Calculated properties

With r2SCAN+rVV10 with HSE06 band edges, we obtain for the AgInS2(101) [I-42d]/BaTiO3(110) [P4mm] heterojunction, lattice match 2 a valence band offset (film relative to the substrate) of 2.06 eV and a conduction band offset (film relative to the substrate) of 0.226 eV.

With r2SCAN with spin–orbit coupling, we obtain for Al1 Ba1 Ga1 S4 (space group P4/nbm, No. 125) a spin-orbit-induced spin splitting in the valence band of 0.00 meV, a valence-band spin-splitting coefficient α of 0.00 eV Å, a conduction band spin-splitting energy of 0.00 meV and a conduction-band spin-splitting coefficient α of 0.00 eV Å.

Experimentally, ThTi2O6 (C2/m) has a formation enthalpy of -3097 kJ/mol (298 K, oxide melt drop solution calorimetry). With DFT-HSE06, we obtain for thorutite (thorium titanate) an E_f of -3.5 eV per atom.

Calculations on the Dy_Cd defect in Be1 Cd3 Te4 (space group I-42m, No. 121) (Wyck. 2a, frac. coords. 0 0 0, most defect-favoring growth limit) with r2SCAN+rVV10 with HSE06 band edges (remark: further charges may be stable) yield a formation energy at the VBM for charge state +1 of 0.23 eV and a formation energy at the VBM for charge state -1 of 4.17 eV.

Calculations on Al1 Ca3 P3 (space group Pnma, No. 62) (evaluated at temperature T = 600 K) with DFT-r2SCAN yield a κph of 1.7 W m⁻¹ K⁻¹, a κL (isotopically pure) of 1.8 W m⁻¹ K⁻¹, a lattice thermal conductivity κL for 100 nm grains of 1.5 W m⁻¹ K⁻¹, a lattice thermal diffusivity αL of 0.99 mm²/s, an isochoric heat capacity per unit volume of 1.77 MJ/(m³ K) and a Cv-weighted anharmonic phonon linewidth as % of frequency of 2.9.

Calculations on CoFePaO6 (space group P42nm) with r2SCAN+U yield a net magnetization of 0.7 Bohr magnetons per atom.

Calculations on Ag1 Br4 Li1 Pb1 (space group Imma, No. 74) with r2SCAN with spin–orbit coupling yield a spin-orbit-induced spin splitting in the valence band of 0.00 meV, a valence-band spin-splitting coefficient α of 0.00 eV Å, a conduction band spin-splitting energy of 0.00 meV and a conduction-band spin-splitting coefficient α of 0.00 eV Å.

Calculations on Cd1 Hg1 S2 (space group I-42d, No. 122) with RS-DDH yield a computed minimum direct energy gap of 1.153 eV.